Calculated properties

Cr2Au5Si (Pbam) | optB86b-vdW (remark: not the ground state) | net magnetization: 0.91 μB/atom
Au8In2Al (Immm) | DFT (r2SCAN) | net magnetization: 0.00 μB/atom
Y4CuIn3 (P4/mmm) | DFT (r2SCAN) | net magnetization: 0.00 μB/atom
L21 Cu2MnAl | DFT (r2SCAN) | net magnetization: 0.94 μB/atom; vs experimental value: saturation moment per atom 1.03 μB (L2_1)
RhCoPt2 (R-3m) | hybrid DFT (HSE06) (remark: doubtful: the cells may be in different spin or electronic states, so their differences needn't come from the stated change) | net magnetization: 0.68 μB/atom
Heusler Mn2VGa (Fm-3m) | MS2 | net magnetization: 0.50 μB/atom; vs experimental value: saturation moment per atom 0.45 μB (polycrystal, 5 K, SQUID VSM magnetisation)
CrPd3Au (C2/c) | DFT (r2SCAN) | net magnetization: 0.00 μB/atom
H2NiO2 (C2/m) | SCAN | net magnetization: 0.00 μB/atom
Ti3Mn8Al (P3m1) | DFT (r2SCAN) | net magnetization: 0.00 μB/atom
CaSnVF6 (P-31c) | r2SCAN+U | net magnetization: 0.33 μB/atom
CuIn2GeO6 (P21/c) | r2SCAN+rVV10 | net magnetization: 0.00 μB/atom
La2CuPuS5 (Cmc21) | DFT (r2SCAN) | net magnetization: 0.56 μB/atom
Fe6CdSi (R-3m) | DFT (r2SCAN) | net magnetization: 1.89 μB/atom
Co4Ga3Al (P4/mmm) | DFT (r2SCAN) | net magnetization: 0.00 μB/atom
CoRh4Pt5 (Pmmm) | DFT (r2SCAN) | net magnetization: 0.00 μB/atom
NbVCl6 (P2/m) | r2SCAN+U+rVV10 | net magnetization: 0.00 μB/atom
Th3TlC2 (P63/mmc) | DFT (PBEsol) | net magnetization: 0.00 μB/atom
Cs2LiCrBr6 (P-3m1), spins up-up-down | PBE0 | net magnetization: 0.10 μB/atom
Mn3Ge (Pm-3m), uud spin arrangement | DFT (r2SCAN) | net magnetization: 0.44 μB/atom; vs experimental value: Mn3Ge (D0_22, I4/mmm): saturation moment per atom 0.23 μB (298 K, composition Mn3.4Ge)
Mg2BN2Cl (C2/c) | DFT (r2SCAN) | net magnetization: 0.00 μB/atom
Zr4Zn2O (Pbam) | DFT (r2SCAN) | net magnetization: 0.00 μB/atom
Mn2FeNiN (P4/mmm) | DFT (r2SCAN) | net magnetization: 2.12 μB/atom
YNi4Ge (Cmmm) | DFT (r2SCAN) | net magnetization: 0.00 μB/atom
LaMnB4 (Pbam) | DFT (r2SCAN) | net magnetization: 0.00 μB/atom